DFT results

At the DFT (PBEsol) level, Li2Ag (30-31) (space group P6/mmm) shows a specific surface energy of 0.68 J/m2.

At the DFT (PBEsol) level, B2 VRu (P = 4 GPa) shows a volume per atom of 12.9 Å3/atom. Measurements on VRu (Pm-3m) at ambient pressure find a volume of 13.37 Å³/atom (diffraction).

According to DFT (r2SCAN), TbRe2 (space group P63/mmc) (remark: 4f levels left out) has a theoretical electronic band gap of 0.00 eV.

According to DFT (r2SCAN), La2Rh4ZnAs3 (space group P-4m2) has a ratio of absorption cross-section to particle volume for a small sphere suspended in water at wavelengths of 400 to 700 nm of 16 μm²/μm³ and a ratio of absorption cross-section to particle volume for a small sphere suspended in water at wavelengths of 700 to 1350 nm of 5.9 μm²/μm³.

According to DFT (r2SCAN), Rb5PSe4F2 (space group Amm2) has a r²SCAN energy gap without spin-orbit interaction of 2.06 eV.

According to DFT (r2SCAN), Sm3Sb5O12 (space group I-43m) has an effective longitudinal optical phonon frequency of 50 meV.

At the DFT (r2SCAN) level, Fe7Al (20-3) (space group C2/m) shows a specific surface energy of 2.37 J/m2.

According to r2SCAN+U shifted to the HSE06 gap, Li3Cr2(PO4)2F2 (space group P-1) has a refractive index at 589 nm for light polarized at 41° to b of 1.69, a refractive index at 589 nm for light polarized at 49° to b of 1.72 and a n at 589 nm along the indicatrix axis 16° from the crystallographic c axis of 1.80.

At the DFT (r2SCAN) level, IrIn5 (space group Pmma) shows an imaginary dielectric function ε2 (interband only) at 0.5 eV of 58, an imaginary dielectric function ε2 (interband only) at 0.75 eV of 48, an imaginary dielectric function ε2 (interband only) at 1 eV of 39, an imaginary dielectric function ε2 (interband only) at 1.25 eV of 40, an imaginary dielectric function ε2 (interband only) at 1.5 eV of 42 and an imaginary dielectric function ε2 (interband only) at 2 eV of 33.

According to r2SCAN+D3(BJ), a two-dimensional (2D) nanosheet of In2Te3 (indium(III) telluride) (space group P1) (thickness 1 layer) (remark: doubtful) has a cleavage energy Ecl of 0.26 J/m2.

At the r2SCAN with HSE06 band edges level, an Y monovacancy in YZnAsO (space group P4/nmm) (under the most favorable growth conditions for the defect) shows a defect formation energy ΔHD,q (q = 0, EF = EV) of 4.81 eV, a defect formation energy ΔHD,q (q = -1, EF = EV) of 4.82 eV, a defect formation energy ΔHD,q (q = -2, EF = EV) of 4.85 eV and a defect formation energy ΔHD,q (q = -3, EF = EV) of 4.93 eV.

According to DFT (r2SCAN), Ca3Pd2Ga3Ge (space group P-62m) has a mean Bader effective charge QB of Ca of 1.35 e, a mean Bader effective charge QB of Pd of -1.25 e, a mean Bader effective charge QB of Ga of -0.20 e and a mean Bader effective charge QB of Ge of -0.96 e.

According to r2SCAN+rVV10, Cs6Pb5AuBr18 (space group P-1) (remark: the magnetic order is undecided) has a maximum atomic magnetic moment μ_max of 0.39 Bohr magnetons, a magnetization of 0.00 T, a Fermi-level spin polarization magnitude of 0.00 % and an energy of the lowest non-ferromagnetic order relative to the ferromagnetic state of -2 meV per magnetic atom.

At the DFT (r2SCAN) level, Sr2MgGe2O7 melilite shows a shear modulus of 39.1 GPa, an elastic modulus of 101 GPa, a Poisson coefficient of 0.30, a density ρ of 4.27 g/cm^3, a modulus of hydrostatic compression of 83.8 GPa and a universal elastic anisotropy (AU) of 0.15.

At the DFT (r2SCAN) level, BaLaNiRuO6 (space group R3) shows a density ρ of 7.07 g/cm^3, an energy relative to competing phases of 27 meV/atom and an E_coh of 5.68 eV per atom.

According to DFT (r2SCAN), Hf4MnCu (space group P4/mmm) (remark: metallic, and in good metals electrons carry most of the heat) has a Pugh ratio (K/G) of 1.86, a longitudinal elastic wave velocity (vl) of 3.93 km s⁻¹, a sound velocity vT (shear mode) of 2.20 km s⁻¹, an average sound velocity of 2.45 km s⁻¹, a Debye temperature θD of 272 K and a minimum lattice contribution to the thermal conductivity of 0.65 W/m·K.

At the DFT (r2SCAN) level, Ni5Pt2 (space group C2/c) shows a net magnetic moment μ of 0.66 μB per atom.

According to r2SCAN with HSE06 band edges, a Pm substitutional on Zn in ZnSeO3 (zinc selenite) (space group Pnma) (under the most favorable growth conditions for the defect) has a defect formation energy ΔHD,q (q = +1, EF = EV) of -0.38 eV, a defect formation energy ΔHD,q (q = 0, EF = EV) of 3.46 eV and a defect formation energy ΔHD,q (q = -1, EF = EV) of 6.04 eV.

At the r2SCAN+rVV10 level, LaCo (space group R-3m) shows a net magnetic moment μ of 0.99 μB per atom.

At the DFT (r2SCAN) level, Sc2RhGa (space group Fm-3m) shows a shear modulus of 43 GPa and an elastic modulus of 114 GPa.

At the r2SCAN+rVV10 level, Sn-119 Moessbauer spectrometry of FrSnP (space group P63mc) shows an isomer shift at Sn nuclei (CaSnO3 or SnO2 standard) of 2.38 mm/s, a nuclear quadrupole splitting of Sn of 1.35 mm/s, a Vzz at the Sn nucleus of -16.3 ×10²¹ V/m² and a ηQ(Sn) of 0.00.

At the DFT (r2SCAN) level, Zr2VFe3 (01-12) (space group R-3m) (Zr-terminated, with 2 Fe beneath) shows a WF of 3.26 eV.

At the DFT (r2SCAN) level, Ti2Ge (space group I4/mmm) shows a ΔEf of -0.65 eV per atom.

At the r2SCAN+rVV10 level, the Y(0001)/1L-WS2 junction shows a work of adhesion W_adh for rigid separation of 1.586 J/m2, a sheet-to-surface distance of 2.358 Å, a WF of the contact of 3.340 eV and a VL shift on addition of the two-dimensional layer of 1.027 eV.

At the hybrid DFT (HSE06) level, CaMn8S16 (space group P-3m1) shows a theoretical Eg (one spin channel) of 2.06 eV.

According to r2SCAN+rVV10, PmTaBr8 (space group P2/c) (remark: 4f levels left out) has a theoretical Eg (direct) of 2.50 eV.

According to DFT (r2SCAN), Ca4PNSe (001) (space group Cmcm) (terminated by a half-occupied layer of Ca, with Ca2PNSe beneath) has a surface LUMO depth below the bulk conduction band minimum of 0.15 eV and a mean in-plane tensile surface stress of 0.6 N/m.

At the DFT (r2SCAN) level, KIr2F11 (space group I4/mcm) shows a K 3p orbital occupancy per atom of 6.0, a K 3p-band center vs. VBM (occupied states) of -11.13 eV, an Ir 5d orbital occupancy per atom of 6.0, an Ir 5d-band center vs. VBM (occupied states) of -4.70 eV, a F 2p orbital occupancy per atom of 5.5 and a F 2p-band center vs. VBM (occupied states) of -4.25 eV.

According to DFT (r2SCAN), OsRuN4 (space group P2/m) (1 + 1 superlattice) has an electronic DOS in a window of about ±0.4 eV centered on the Fermi energy of 0.389 states/eV per atom, a G_Hill of 211.1 GPa, a Young's modulus (Voigt–Reuss–Hill average) of 527.3 GPa, a VRH Poisson's ratio of 0.249, a longitudinal sound speed in the polycrystalline material of 7.693 km s⁻¹ and a transverse elastic wave velocity in the polycrystal of 4.447 km s⁻¹.

At the r2SCAN shifted to the HSE06 gap level, CsAu(SeO4)2 (space group C2/m) shows a refractive index extrapolated to infinite wavelength of 1.84, an ion-clamped dielectric constant of 3.38, a refractive index at 589 nm of 1.89, an optical birefringence (λ → ∞) of 0.219, a birefringence value (Δn) at λ = 589 nm of 0.260 and a νd of 21.

At the HISS level, Hf2NiAsP (space group P63/mmc) shows a theoretical electronic band gap of 0.00 eV.

At the MACE-MPA-0 (machine-learned potential) level, HfTiBS (space group P-3m1) shows a softest optical mode frequency at q = 0 (negative if unstable) of 92.97 cm⁻¹.